Calculated properties

Compound	Symmetry	Case	expt.	Method	Result
La4AsSe2S	P2/m	-	-	r2SCAN+rVV10	convex hull distance ΔE_hull 7 meV atom⁻¹; atomization energy per atom 5.79 eV per atom; density of states at the Fermi energy 0.44 per eV per atom; Sommerfeld parameter γ from the bare DOS at E_F 8.40 mJ/(mol K²); density ρ 6.14 g/cc
ordered Mg0.2Hg0.8Se	I-4m2	-	-	r2SCAN+rVV10	convex hull distance ΔE_hull 31 meV atom⁻¹; atomization energy per atom 2.30 eV per atom; density of states at the Fermi energy 0.003 per eV per atom; Sommerfeld parameter γ from the bare DOS at E_F 0.012 mJ/(mol K²); density ρ 7.15 g/cc; heat of formation with spin-orbit effects included -0.477 eV per atom
CuBS2	I-42d	-	-	r2SCAN	α_V/3 (300 K) 8.024 ppm/K; average Grüneisen parameter at 300 K 1.294; heat capacity at constant pressure (300 K) 78.76 J/(mol K); S_298.15 81.60 J/(mol K)
Pd2AuIn4	R-3m	-	-	r2SCAN	convex hull distance ΔE_hull 61 meV atom⁻¹; atomization energy per atom 3.45 eV per atom; density of states at the Fermi energy 0.39 per eV per atom; Sommerfeld parameter γ from the bare DOS at E_F 6.51 mJ/(mol K²); density ρ 9.55 g/cc; heat of formation with spin-orbit effects included -0.418 eV per atom
AgCu2NbSe4	P-42m	-	-	r2SCAN+rVV10	entropy of lattice vibrations at 50 K 44.0 J/(mol K); entropy of lattice vibrations at 100 K 113.6 J/(mol K); entropy of lattice vibrations at 200 K 222.4 J/(mol K); entropy of lattice vibrations at 298 K 296.0 J/(mol K); entropy of lattice vibrations at 600 K 431.2 J/(mol K); entropy of lattice vibrations at 1000 K 532.0 J/(mol K)
MgBi2	C2/m	-	-	r2SCAN+rVV10	convex hull distance ΔE_hull 125 meV atom⁻¹; atomization energy per atom 2.35 eV per atom; density of states at the Fermi energy 0.40 per eV per atom; Sommerfeld parameter γ from the bare DOS at E_F 2.85 mJ/(mol K²); density ρ 8.55 g/cc; heat of formation with spin-orbit effects included -0.033 eV per atom
YTi4N6	C2	double counting: fixed, bands: pbesol, kelvin: 600	-	PBEsol+DMFT at 600 K with a fixed double counting	magnetic-ion PDOS normalized to the total DOS at the poorer DMFT gap edge (0 when the gap is absent or determined by a wide band) 0.00 %; electronic heat capacity coefficient by DMFT 5.9 mJ/(mol K²)
PdAg14Au	Amm2	-	-	r2SCAN	convex hull distance ΔE_hull 6 meV atom⁻¹; atomization energy per atom 3.01 eV per atom; density of states at the Fermi energy 0.30 per eV per atom; Sommerfeld parameter γ from the bare DOS at E_F 11.4 mJ/(mol K²); density ρ 10.99 g/cc; heat of formation with spin-orbit effects included -0.030 eV per atom
LaYRhCu	F-43m	(110) surface, 4.9 Å film	-	PBEsol+DMFT	Sommerfeld coefficient γ 8.412 mJ/(mol K²)
Gd5YN6	C2/m	-	-	r2SCAN	convex hull distance ΔE_hull 2 meV atom⁻¹; atomization energy per atom 6.22 eV per atom; density of states at the Fermi energy 0.02 per eV per atom; Sommerfeld parameter γ from the bare DOS at E_F 0.6 mJ/(mol K²); density ρ 8.69 g/cc
K3Ce2EuO6	C2/m	-	-	r2SCAN+U	convex hull distance ΔE_hull 0.0 meV atom⁻¹; density of states at the Fermi energy 1.01 per eV per atom; Sommerfeld parameter γ from the bare DOS at E_F 28.7 mJ/(mol K²); density ρ 5.08 g/cc
CsZr2(AsO4)3	R-3c	-	-	r2SCAN	entropy of lattice vibrations at 50 K 47 J/(mol K); entropy of lattice vibrations at 100 K 128 J/(mol K); entropy of lattice vibrations at 200 K 279 J/(mol K); entropy of lattice vibrations at 298 K 400 J/(mol K); entropy of lattice vibrations at 600 K 661 J/(mol K); entropy of lattice vibrations at 1000 K 877 J/(mol K)
La7BiSb2N2	I4/mmm	-	-	r2SCAN+rVV10	convex hull distance ΔE_hull 49 meV atom⁻¹; atomization energy per atom 5.22 eV per atom; density of states at the Fermi energy 0.84 per eV per atom; Sommerfeld parameter γ from the bare DOS at E_F 23.9 mJ/(mol K²); density ρ 7.17 g/cc; heat of formation with spin-orbit effects included -1.265 eV per atom
LaAgO3	Pbcm	-	-	r2SCAN	C_V,m at 50 K 20.0 J/(mol K); C_V,m at 100 K 48.5 J/(mol K); C_V,m at 200 K 84.5 J/(mol K); C_V,m at 298 K 101.5 J/(mol K); C_V,m at 600 K 118.0 J/(mol K); C_V,m at 1000 K 122.0 J/(mol K)
La3InCrS7	P1	-	-	r2SCAN	C_V,m at 50 K 86 J/(mol K); C_V,m at 100 K 179 J/(mol K); C_V,m at 200 K 256 J/(mol K); C_V,m at 298 K 278 J/(mol K); C_V,m at 600 K 294 J/(mol K); C_V,m at 1000 K 298 J/(mol K)
Zr12Zn3Al	P4/mmm	-	-	r2SCAN	convex hull distance ΔE_hull 24 meV atom⁻¹; atomization energy per atom 4.94 eV per atom; density of states at the Fermi energy 0.82 per eV per atom; Sommerfeld parameter γ from the bare DOS at E_F 30.9 mJ/(mol K²); density ρ 6.64 g/cc
CsFe2As2	I4/mmm	-	Sommerfeld coefficient = 184 mJ/(mol K²) (from 1.9 to 10 K, from the normal-state heat capacity, on a single crystal)	PBEsol+DMFT	Sommerfeld coefficient γ 28.550 mJ/(mol K²)
KMnAsO4	R-3	-	-	a learned potential, harmonic, on a structure that the potential relaxed and DFT didn't	edge ratio ν_high/ν_low of the lowest-lying vibrational band gap predicted by an ML potential (1 for a gapless spectrum) 1.05; zero-point energy from a machine-learned potential 65.5 meV atom⁻¹; MLIP vibrational entropy S_vib at 298 K 155.4 J/(mol K)
MgBe2P2	P-3m1	-	-	r2SCAN	C_V,m at 50 K 8.5 J/(mol K); C_V,m at 100 K 36.5 J/(mol K); C_V,m at 200 K 79.5 J/(mol K); C_V,m at 298 K 99.5 J/(mol K); C_V,m at 600 K 117.5 J/(mol K); C_V,m at 1000 K 122.0 J/(mol K)
Cu2As2O7	C2/c	-	-	r2SCAN	entropy of lattice vibrations at 50 K 21 J/(mol K); entropy of lattice vibrations at 100 K 66 J/(mol K); entropy of lattice vibrations at 200 K 155 J/(mol K); entropy of lattice vibrations at 298 K 229 J/(mol K); entropy of lattice vibrations at 600 K 388 J/(mol K); entropy of lattice vibrations at 1000 K 519 J/(mol K)
Nb2AlC MAX phase	P63/mmc	-	-	r2SCAN	entropy of lattice vibrations at 50 K 3.2 J/(mol K); entropy of lattice vibrations at 100 K 18.0 J/(mol K); entropy of lattice vibrations at 200 K 54.0 J/(mol K); entropy of lattice vibrations at 298 K 83.6 J/(mol K); entropy of lattice vibrations at 600 K 145.2 J/(mol K); entropy of lattice vibrations at 1000 K 194.4 J/(mol K)
AuNiS2	P6_3/mmc	-	-	PBEsol+DMFT	Sommerfeld coefficient γ 9.424 mJ/(mol K²)
ordered Pd2Ge0.5Si0.5	Pnma	-	-	r2SCAN	convex hull distance ΔE_hull 2 meV atom⁻¹; atomization energy per atom 4.78 eV per atom; density of states at the Fermi energy 0.21 per eV per atom; Sommerfeld parameter γ from the bare DOS at E_F 1.47 mJ/(mol K²); density ρ 9.96 g/cc
Ra2Pd2Au	Cmce	-	-	r2SCAN, harmonic	high-to-low edge ratio of the lowest-lying vibrational band gap at the r2SCAN level (1 if no gap opens) 1; r2SCAN ZPE 13.6 meV atom⁻¹; r²SCAN-calculated S_vib at 298 K 268.0 J/(mol K)